formula & space group & case & lab value & functional & remark & result \\
\hline
barium hexatitanate (BaTi₆O₁₃) & P-1 & - & - & r²SCAN & - & mean Ba on-site force constant 74 N/m; mean Ti on-site force constant 342 N/m; mean O on-site force constant 208 N/m \\
K2CaNpTe4 & P2/m & - & - & r2SCAN+rVV10 shifted to the HSE06 gap & - & calculated blueshift of the absorption onset from the bandgap 0.31 eV; E_onset (direct absorption, α = 10/μm) 1.78 eV; direct optical absorption coefficient α at λ = 589 nm 13 per μm; limiting efficiency of a 0.5-micrometre-thick solar cell based on the direct absorption spectrum 24.4 % \\
triiron nitride (Fe₃N) & P-6m2 & - & Fe3N (P6322): bulk modulus 154 GPa (powder, synchrotron X-ray diffraction in a diamond anvil cell) & GGA-PBEsol & - & bulk modulus K 245 GPa \\
Sr3In2F12 & P4/mbm & - & - & r²SCAN & - & ν of the strongest IR band 197 cm^-1; absolute infrared intensity of the most intense band 850 km/mol; total IR intensity 3625 km/mol; frequency of the highest polar LO mode 490 cm^-1 \\
SrNiZrS₃ & Cmcm & - & - & r²SCAN & - & shear modulus G 39.6 GPa; elastic modulus (E) 102 GPa; Poisson's coefficient ν 0.29; density 4.76 g/cm³; bulk modulus B 79.6 GPa; universal elastic anisotropy index 1.6 \\
Na₃Zn₂O₄ & Pnnm & - & - & r²SCAN & - & magnetisation μ_0M 0.076 T; spin polarization P at the Fermi energy -53 % \\
Fe₆Co₂PtNi & P4mm & - & - & EAM (force field) & doubtful: it relaxed to a cell whose proportions differ from the given one's by over 8% & Voigt–Reuss–Hill shear modulus 71.18 GPa; Young's modulus E in the Hill approximation 189.4 GPa; elastic modulus C11 231.2 GPa; elastic modulus C12 169.3 GPa; elastic modulus C13 164.0 GPa; elastic modulus C33 222.2 GPa \\
CsV₂P₅O₁₆ & Pc & - & - & r2SCAN+U & - & magnetisation μ_0M 0.14 T \\
ScTaGa & P4/nmm & - & - & GGA-PBEsol & - & lowest zone-center optical phonon frequency (negative if imaginary) 110.9 cm^-1 \\
La₅Pb₄ & Pnma & (101) facet & - & r2SCAN+rVV10 & - & surface energy 1.0 J m⁻² \\
Ti₃Os₄Ge & Im-3m & (321) facet & - & r²SCAN & - & surface energy 3.0 J m⁻² \\
FrScPo2 & P63/mmc & - & - & r2SCAN+rVV10 & - & convex hull distance ΔE_hull 0.0 meV per atom; density 7.34 g/cm³; formation energy with SOC -1.086 eV per atom \\
MgZn2O3 & Imm2 & - & - & r²SCAN & signs depend on the cell's orientation & piezoelectric coefficient e15 0.79 C/m²; piezoelectric coefficient e24 -0.80 C/m²; piezoelectric coefficient e31 0.79 C/m²; piezoelectric coefficient e32 -0.82 C/m²; piezoelectric coefficient e33 -0.02 C/m² \\
YNi₃Si₂ & P6/mmm & (21-31) facet & - & r²SCAN & - & surface energy 1.8 J m⁻² \\
Lu4N2O3 & C2/m & - & - & GGA-PBEsol & - & total (electronic + ionic) dielectric constant 20 \\
La4N2S3 & C2/c & - & - & r²SCAN & - & lowest zone-center optical phonon frequency (negative if imaginary) 69.50 cm^-1; average ε_∞ 6.323; long-wavelength index of refraction (isotropic average) 2.515 \\